| compound | symmetry | theory | remark | result | measured |
|---|---|---|---|---|---|
| Ba2UTiO6 | Immm | r²SCAN+U | the magnetic order is undecided | maximum on-site magnetic moment 0.94 Bohr magnetons; magnetisation μ_0M 0.16 T; energetic preference for ferromagnetism over the lowest-lying alternative ordering 1 meV per magnetic atom | - |
| CrF3 | R-3c | r²SCAN+U+rVV10 | - | maximum on-site magnetic moment 2.39 Bohr magnetons; magnetisation μ_0M 0.00 T; energetic preference for ferromagnetism over the lowest-lying alternative ordering -4 meV per magnetic atom | ordered moment = 3 μB (rhombohedral VF3 type, for Cr, neutron diffraction) |
| KVO2 | I-42d | r2SCAN meta-GGA | - | maximum on-site magnetic moment 1.46 Bohr magnetons; magnetisation μ_0M 0.38 T; spin polarization ratio at the Fermi energy (absolute value) 100 %; energetic preference for ferromagnetism over the lowest-lying alternative ordering 16 meV per magnetic atom | - |
| KLaBiFeO6 | P21 | r²SCAN+U | - | maximum on-site magnetic moment 3.89 Bohr magnetons; magnetisation μ_0M 0.00 T; energetic preference for ferromagnetism over the lowest-lying alternative ordering -87 meV per magnetic atom | - |
| hexagonal MnSb | - | DFT (PBE) | - | maximum on-site magnetic moment 3.24 Bohr magnetons; magnetisation μ_0M 0.91 T; spin polarization ratio at the Fermi energy (absolute value) 0.0 %; energetic preference for ferromagnetism over the lowest-lying alternative ordering 20 meV per magnetic atom | ordered moment = 3.3 μB (NiAs type, powder, for Mn, 293 K, magnetic form factor extrapolated to zero scattering vector, neutron diffraction), saturation magnetisation = 0.892 T (hexagonal) |
| W2Co3Ni3 | P63/mmc | r2SCAN meta-GGA | - | maximum on-site magnetic moment 0.14 Bohr magnetons; magnetisation μ_0M 0.00 T; spin polarization ratio at the Fermi energy (absolute value) 9 %; energetic preference for ferromagnetism over the lowest-lying alternative ordering 0.0 meV per magnetic atom | - |
| MnWO4 | P2/c | DFT (PBE) | - | maximum on-site magnetic moment 3.96 Bohr magnetons; magnetisation μ_0M 0.00 T; energetic preference for ferromagnetism over the lowest-lying alternative ordering -37 meV per magnetic atom | ordered moment = 4.5 μB (wolframite, monoclinic P2/c, for Mn, 9 K, neutron diffraction) |
| TiFeCoGe | F-43m | r2SCAN meta-GGA | - | maximum on-site magnetic moment 1.45 Bohr magnetons; magnetisation μ_0M 0.00 T; spin polarization ratio at the Fermi energy (absolute value) 0.0 %; energetic preference for ferromagnetism over the lowest-lying alternative ordering -64 meV per magnetic atom | - |
| CuMnFeS3 | Cm | r2SCAN meta-GGA | - | maximum on-site magnetic moment 3.90 Bohr magnetons; magnetisation μ_0M 0.00 T; energetic preference for ferromagnetism over the lowest-lying alternative ordering -301 meV per magnetic atom | - |
| LaFe2Ga2 | I4/mmm | DFT (PBE) | - | maximum on-site magnetic moment 2.06 Bohr magnetons; magnetisation μ_0M 0.45 T; spin polarization ratio at the Fermi energy (absolute value) 6 %; energetic preference for ferromagnetism over the lowest-lying alternative ordering 1 meV per magnetic atom | - |
| Sc5Ga3 | Cmcm | r2SCAN meta-GGA | - | maximum on-site magnetic moment 0.09 Bohr magnetons; magnetisation μ_0M 0.02 T; spin polarization ratio at the Fermi energy (absolute value) 10 %; energetic preference for ferromagnetism over the lowest-lying alternative ordering 0.0 meV per magnetic atom | - |
| Ni3TeO6-type Mn2ScSbO6 | - | r2SCAN meta-GGA | - | maximum on-site magnetic moment 4.11 Bohr magnetons; magnetisation μ_0M 0.00 T; energetic preference for ferromagnetism over the lowest-lying alternative ordering -31 meV per magnetic atom | ordered moment = 4.62 μB (for Mn, 4 K, neutron powder diffraction) |
| Cu4Mn3ThO12 | Im-3 | r2SCAN meta-GGA | the magnetic order is undecided | maximum on-site magnetic moment 3.24 Bohr magnetons; magnetisation μ_0M 0.00 T; spin polarization ratio at the Fermi energy (absolute value) 0.0 %; energetic preference for ferromagnetism over the lowest-lying alternative ordering -1.8 meV per magnetic atom | - |
| MnBr3 | P-31m | r²SCAN+rVV10 | - | maximum on-site magnetic moment 3.91 Bohr magnetons; magnetisation μ_0M 0.43 T; spin polarization ratio at the Fermi energy (absolute value) 100 %; energetic preference for ferromagnetism over the lowest-lying alternative ordering 4 meV per magnetic atom | - |
| LiCr2F6 | Pc | r²SCAN+U | - | maximum on-site magnetic moment 3.12 Bohr magnetons; magnetisation μ_0M 0.80 T; energetic preference for ferromagnetism over the lowest-lying alternative ordering 2.6 meV per magnetic atom | - |
| NiCl3 | P-1 | r²SCAN+rVV10 | - | maximum on-site magnetic moment 0.88 Bohr magnetons; magnetisation μ_0M 0.00 T; energetic preference for ferromagnetism over the lowest-lying alternative ordering -2 meV per magnetic atom | - |